Computed values

Within a learned potential, on a structure that the potential relaxed and DFT didn't, Co8Re3TaB4 [No. 6] is found to have a volume by a learned potential, on a structure that it relaxed and DFT didn't of 10.09 Å³ per atom, a formation energy by a learned potential, on a structure that it relaxed and DFT didn't of -0.232 eV per atom and an energy above rivals by a learned potential, on a structure that it relaxed and DFT didn't of 44 meV per atom.
MnCuLiGeO4 [No. 5] was studied in a learned potential, on a structure that the potential relaxed and DFT didn't, where its volume by a learned potential, on a structure that it relaxed and DFT didn't equals 11.60 Å³ per atom, its formation energy by a learned potential, on a structure that it relaxed and DFT didn't equals -1.818 eV per atom and its energy above rivals by a learned potential, on a structure that it relaxed and DFT didn't equals 54 meV per atom.
In the lab, Zr2Si (CuAl2 type, I4/mcm) shows a formation enthalpy of -50 kcal/mol, or -0.723 eV/atom (298 K). In the lab, Zr2Si (I4/mcm) shows a volume of 19.29 Å³/atom (diffraction). Zr2Si [No. 139] was studied in a learned potential, on a structure that the potential relaxed and DFT didn't, where its volume by a learned potential, on a structure that it relaxed and DFT didn't equals 19.16 Å³ per atom, its formation energy by a learned potential, on a structure that it relaxed and DFT didn't equals -0.701 eV per atom and its energy above rivals by a learned potential, on a structure that it relaxed and DFT didn't equals 106 meV per atom.